In the lab, Co3(BO3)(PO4) (Cm) shows a volume of 11.00 Å³/atom (diffraction). When Co3(BO3)(PO4) (cobalt borate phosphate) in Cm, monoclinic is calculated with r2SCAN+U, the volume per atom is 11.1 Å³ per atom. Experiment gives LiCaAlF6 (P-31c) a volume of 11.63 Å³/atom (diffraction). We ran r2SCAN+D3 on colquiriite lithium calcium aluminium fluoride and found that its volume per atom is 11.4 Å³ per atom.